Measured properties

formula & method & unit-cell volume [Å³] \\
\hline
AgCrS2 (rhombohedral, R3m, hexagonal axes, 12 atoms per cell, 300 K, hexagonal setting, neutron powder diffraction) & experiment & 217.6 \\
Zn3N2 (anti-bixbyite cubic, Ia-3, 80 atoms per cell, synchrotron powder X-ray diffraction) & experiment & 932.3 \\
TiO2 (rutile, P42/mnm, 6 atoms per cell, powder, XRD Rietveld refinement) & experiment & 62.74 \\
PrAg2In (Cu2MnAl type, Fm-3m, Z = 4) & experiment & 354.1 \\
YbGeAu (Pnma, 36 atoms per cell, diffraction) & experiment & 737.5 \\
TmOI (PbFCl type, P4/nmm, Z = 2, X-ray powder diffraction) & experiment & 138.5 \\
PH3O4 (P212121, Z = 8, 295 K, diffraction) & experiment & 553.1 \\
ZnAl2O4 (gahnite (spinel), Fd-3m, 56 atoms per cell) & experiment & 531.6 \\
Co3V2O8 (Cmce, 52 atoms per cell) & experiment & 575.7 \\
Li2GeTeO6 (R3, hexagonal axes, Z = 3, diffraction) & experiment & 311.5 \\
ZnC4N9H5 (P21/c, 76 atoms per cell, 296 K, diffraction) & experiment & 889.8 \\
Dy2Mo3H2Se2O17 (P21/m, Z = 2, 293 K, diffraction) & experiment & 677.5 \\
Ga2O3 (α, D5_1 type, R-3c, hexagonal axes, Z = 6) & experiment & 285.9 \\
UO (Fm-3m, Z = 4, diffraction) & experiment & 119.1 \\
K4SrU3O12 (B-site ordered perovskite, Im-3m, 40 atoms per cell) & experiment & 632.1 \\
Er2Ge2O7 (P41212, 44 atoms per cell) & experiment & 566.9 \\
Tm (hcp, P63/mmc, 2 atoms per cell) & experiment & 60.22 \\
H2C3SN3F3 (P21/c, 48 atoms per cell, 120 K, diffraction) & experiment & 610.2 \\
PrMgSn (I4/mmm, Z = 4, powder X-ray diffraction) & experiment & 327.1 \\
C8H8O4Zn (P-1, 42 atoms per cell, 293 K, diffraction) & experiment & 419 \\
BaCaC2O6 (P321, 30 atoms per cell, diffraction) & experiment & 402.3 \\
EuZn2Ge2 (I4/mmm, 10 atoms per cell, single crystal, single-crystal X-ray diffraction) & experiment & 200.2 \\
Mn4Nb7Ge8 (Pnma, Z = 4, diffraction) & experiment & 1191 \\
CoSn (B35 (PtTl type), P6/mmm, 6 atoms per cell, X-ray diffraction) & experiment & 102.8 \\
YCo5 (P6/mmm, 6 atoms per cell) & experiment & 84.38 \\
Ag2PO3F (C2/c, Z = 8, 293 K, diffraction) & experiment & 763.4 \\
CeHg3 (Ni3Sn type, P63/mmc, Z = 2) & experiment & 195.9 \\
OsB (P-6m2, 2 atoms per cell) & experiment & 20.58 \\
Ba2NiWO6 (Fm-3m, Z = 4, powder XRD) & experiment & 524.9 \\
ZrPt3 (TiNi3 type (D0_24), P63/mmc, Z = 4) & experiment & 254.5 \\
MoH4CN2O4 (P2/c, Z = 6, 100 K, diffraction) & experiment & 723.1 \\
C5H9CuNO5 (P-1, Z = 2, 193 K, diffraction) & experiment & 412.7 \\